Simulation summary

hexagonal Be [P6_3/mmc, hexagonal] by optB88-vdW -> average DOS within approximately ±0.2 eV of the Fermi level 0.059 states/eV per atom, direction-averaged Drude plasma frequency 5.593 eV, unscreened plasma energy in the basal plane 5.993 eV, c-axis unscreened plasma energy 4.690 eV, ρ × λ (directional average) 19.74 10⁻¹⁶ Ω m², in-plane ρλ product 17.68 10⁻¹⁶ Ω m²
hexagonal PrCuPb [P6_3/mmc, hexagonal] by r2SCAN meta-GGA -> average volume per atom 24.9 Å³/atom
cubic Sr2ZrGeO6 [Fm-3m, cubic] by HSE06 hybrid DFT -> theoretical Eg (direct) 5.93 eV
orthorhombic CsGeI2Br [Pmmm, orthorhombic], P = 2 GPa by HSEsol -> theoretical electronic band gap 1.86 eV
hexagonal Ba2Cu3TaO6 [P6_3/mcm, hexagonal] by r2SCAN meta-GGA -> average volume per atom 17.8 Å³/atom
LiSi2As3 [Cc] by G0W0@r²SCAN -> lowest direct QP gap from one-shot GW starting from r2SCAN 1.65 eV, r2SCAN-based G0W0 direct–fundamental gap difference 0.20 eV
hexagonal Ba2BeSi3 [P-6m2, hexagonal] by r2SCAN meta-GGA -> net spin moment 0.00 μB per atom
orthorhombic FeCoNi2 [Pmma, orthorhombic] by EAM (force field) -> Voigt–Reuss–Hill shear modulus 64.12 GPa, E_Hill 169.7 GPa, VRH Poisson's ratio 0.323, longitudinal sound speed in the polycrystalline material 5.329 km s⁻¹, shear sound speed (polycrystalline) 2.724 km s⁻¹, Debye characteristic temperature from elastic data 406.6 K
cubic Hf2OsAl [Fm-3m, cubic] by r2SCAN meta-GGA -> ρ 13.40 g/cm3, energy above the convex hull of competing phases 223 meV per atom, cohesive energy of the solid 6.51 eV/atom, electronic density of states at the Fermi level N(EF) 1.01 per eV per atom
trigonal Ti20Al12N13 [P3m1, trigonal] by r2SCAN meta-GGA -> spin polarization of the current (negative for minority spin) 0.0 %, minimum plasma energy ħω_p over all directions 0.12 eV, largest principal plasma frequency 3.62 eV, resistivity–mean free path product 21.8 10⁻¹⁶ Ω m², best-axis ρλ product 14.5 10⁻¹⁶ Ω m², root-mean-square band velocity at EF 3.29 10⁵ m/s
orthorhombic GeSiAsH [Pnma, orthorhombic] by r²SCAN+D4, averaged at 300 K -> average hole effective mass 0.32 mₑ
monoclinic Ga2Al3NP4 [Cm, monoclinic], biaxial ε∥ = -1%, (100) plane by DFT (PBEsol) -> theoretical electronic band gap 0.98 eV
hexagonal TiC [P6_3/mmc, hexagonal] by PET-OMAD-S (machine-learned potential) -> average volume per atom 12.0 Å³/atom [experiment: TiC (Fm-3m): volume 10.13 Å³/atom (diffraction)]
tetragonal TiTaW2 [P4mm, tetragonal] by DFT (PBEsol) -> average volume per atom 16.2 Å³/atom
tetragonal FeNi3Be4 [P4/mmm, tetragonal] by r2SCAN meta-GGA -> average volume per atom 8.8 Å³/atom
orthorhombic In3PSb2 [Imm2, orthorhombic] by DFT-LDA -> lowest q = 0 optical phonon frequency ν_opt (minus sign if imaginary) 41.05 1/cm
rhombohedral RhCo [R-3m, rhombohedral] by DFT-LDA -> net spin moment 1.01 μB per atom
cubic Cu2NiSn [F-43m, cubic] by r2SCAN meta-GGA -> average volume per atom 13.4 Å³/atom [experiment: Cu2NiSn (Fm-3m): volume 13.26 Å³/atom (diffraction)]
hexagonal LaRh6Be3Si [P-6m2, hexagonal] by r2SCAN meta-GGA -> ρ 8.96 g/cm3, energy above the convex hull of competing phases 200 meV per atom, cohesive energy of the solid 5.38 eV/atom, electronic density of states at the Fermi level N(EF) 0.50 per eV per atom
cubic ZrIr2Zn [Fm-3m, cubic] by r²SCAN+rVV10 -> average volume per atom 15.6 Å³/atom
PbZrS2F2, 2D sheet by DFT (PBE) (remark: doubtful) -> conduction band minimum below the vacuum level 4.71 eV
triclinic Mg7Fe3O10 [P-1, triclinic] by r²SCAN+U -> theoretical electronic band gap 2.42 eV
Na2Zn2Si2O7 [C2] by r2SCAN meta-GGA -> ΔHf -2.38 eV/atom
orthorhombic TaMnB3 [Cmcm, orthorhombic], double counting: fixed, kelvin: 600 by PBEsol+DMFT at 600 K with a fixed double counting -> share of the density of states projected onto magnetic ions at the poorer gap edge in dynamical mean-field theory (0 if there is no gap or a wide band sets it) 0.0 %
cubic Rb2InAlF6 [Fm-3m, cubic] by the Bethe-Salpeter equation (on r²SCAN's bands) -> Bethe-Salpeter binding energy Eb of the first singlet exciton 1.420 eV, energy of the first bright exciton relative to the lowest singlet exciton 0.000 meV, total oscillator strength per unit volume of the lowest-energy bright exciton 10.55 per nm³, exciton singlet–triplet splitting 1732.0 meV
orthorhombic CsUO3I [Cmcm, orthorhombic], temperature: 300 by r2SCAN meta-GGA -> Γ_4ph/Γ_total of heat-carrying phonons at 300 K (r2SCAN, BTE) 18 %
hexagonal La2O2S [P-3m1], at 6 GPa by DFT (PBEsol) -> volumetric strain -4.854 %
rhombohedral Sc6InN7 [R-3m, rhombohedral], neutral missing Sc atom (V_Sc) (site 1 of 3), 42-atom supercell by DFT (PBEsol) -> average outward relaxation of the first-neighbor shell around the defect 0.155 Å, largest host-atom relaxation distance 0.159 Å
CsPaS3 [Pm-3m] by r²SCAN+rVV10 -> bulk modulus K 70 GPa
L12 YIn3, biaxial ε∥ = -0.5%, (001) plane by PET-OMat-S (machine-learned potential) -> energy difference ΔE with respect to the unstrained lattice 0.190 meV per atom, mean in-plane stress σ∥ (positive = tensile) -0.260 GPa
monoclinic Ca2(CN2)Cl2 [C2/m, monoclinic] by r2SCAN meta-GGA -> shear modulus G 25 GPa, modulus of elasticity 64 GPa
CoMn2F6 [P-31m] by r2SCAN meta-GGA -> ρ 4.30 g/cm3, energy above the convex hull of competing phases 52 meV per atom, cohesive energy of the solid 4.45 eV/atom